orthorhombic rhodium disulphide (Pnma); r²SCAN; energy above the convex hull 0.0 meV/atom; cohesive energy 4.35 eV per atom; density 5.54 g/cm^3
Ca3MoO6 (C2/m); r²SCAN; shear modulus μ 54.6 GPa; E-modulus 143 GPa; Poisson ratio 0.31; density 3.98 g/cm^3; K 126 GPa; universal elastic anisotropy index 1.7
rhombohedral Bi2Pb3S6 (R-3m); r2SCAN+rVV10; calculated minimum direct energy gap 0.929 eV
olivine-type GeHoNaO4 (101), terminated by half a layer of Na, with 3 O beneath, from the bulk band edges; HSE06 (remark: 4f levels left out); surface EA 0.80 eV
β-sodium metagallate; r²SCAN; lattice thermal conductivity along the most conductive direction at 300 K (BTE, r2SCAN) 10.52 W/(m·K)
monoclinic Pb6S2Se3Te (Cm); PET-OMat-S (machine-learned potential); G_Hill 22.04 GPa; Hill-averaged Young's modulus 56.76 GPa; highest Γ-point phonon frequency of the simulation cell 183.3 cm⁻¹; alloy formation enthalpy from the P-3m1 parent compounds Pb3STe2 and Pb3SSe2 4.495 meV/atom; Voigt-Reuss-Hill Poisson ratio ν_VRH 0.287; longitudinal sound speed in the polycrystalline material 3.088 km s⁻¹
orthorhombic FeNd3O6 (Cmc21); HSE06; electronic dielectric constant 4.02; optical refractive index 2.01; double refraction 0.040; sub-bandgap reflectance 0.112; electronic polarizability 18.0 Å³ per formula unit
hexagonal GST225 (P-3m1); r2SCAN and r2SCAN+rVV10 (remark: has imaginary modes); electronic dielectric constant 48.3; optical refractive index 6.95; double refraction 1.612; sub-bandgap reflectance 0.560; electronic polarizability 60.3 Å³ per formula unit; highest longitudinal-optic (LO) polar mode frequency 173 cm⁻¹ [lab value: Ge2Sb2Te5 (alloy, Fm-3m): electronic permittivity = 37.1 (film, FTIR reflectance and ellipsometry); Ge2Sb2Te5 (hexagonal, P-3m1): refractive index = 3.9 (film, at 650 nm)]
orthorhombic mercurous tellurite (Pma2); r2SCAN and r2SCAN+rVV10; refractive index for polarisation parallel to the a-axis 2.234; n_b 2.226; refractive index for polarisation parallel to the c-axis 2.237
cubic BaGaPt4 (F-43m); r²SCAN; lowest optical-branch frequency at the BZ center (negative for an imaginary mode) -38.76 cm⁻¹
monoclinic Au8CaMg2 (C2/m); r²SCAN; shortest Mg–Au bond length 2.79 Å; shortest Ca–Au bond length 2.97 Å
tetragonal GaMg5Pt4 (P4/mmm); r²SCAN (remark: elastically unstable); density 10.1 g/cm^3
HfZrSi (P-62m); r²SCAN; shortest Hf–Si bond length 2.64 Å; shortest Zr–Si bond length 2.91 Å
hexagonal tripotassium bismuthide (P63/mmc); r2SCAN+rVV10 (remark: without LO-TO splitting); top zone-centre optical mode 130 cm⁻¹
monoclinic MnC2O4·2H2O; r2SCAN+U+rVV10; ⟨μ_spin(Mn)⟩ including induced moments 5 Bohr magnetons
α-quartz germanium(IV) oxide, chlorine hopping between interstitial positions, -1 charge state; HSE06 (remark: this method missed its lab check); migration barrier along [0 0 1] 0.15 eV
AgBeCl3 (P21/c); r2SCAN+rVV10; energy above the convex hull 38 meV/atom; cohesive energy 3.45 eV per atom; density 3.34 g/cm^3
rhombohedral GaSeSi (R-3m); r²SCAN; incompressibility 29 GPa
orthorhombic GaNaO6Se2 (Pnma); r²SCAN; effective electron mass in the b direction 0.48 m_e; electron effective mass along c 0.78 m_e; electron effective mass along [100] 1.5 m_e
perovskite calcium hafnium sulfide, hafnium-on-calcium antisite defect (Hf(Ca)); DD-RSH-CAM; ε(2+/1+) − E_v 2.36 eV; E_c − ε(2+/1+) 0.21 eV; ε(1+/0) − E_v 2.37 eV; E_c − ε(1+/0) 0.21 eV
hexagonal MnPt3 (P63/mmc); r²SCAN; logarithmic volume derivative of the magnetic moment 0.54; K 218 GPa
brucite MDH (P-3m1); BEEF-vdW; ΔE_f -1.73 eV per atom [lab value: formation enthalpy = -924.5 kJ/mol (brucite, 298 K, calorimetry)]
monoclinic Br3Ca2O2 (C2/m); r2SCAN+rVV10; shortest O–O distance 1.34 Å; shortest Ca–O bond length 2.32 Å; shortest Ca–Br bond length 2.90 Å
tetragonal AlCu2InNi2Ti2 (P-4m2); r²SCAN; real part of the dielectric function at 633 nm 6.3; imaginary part of the dielectric function at 633 nm 14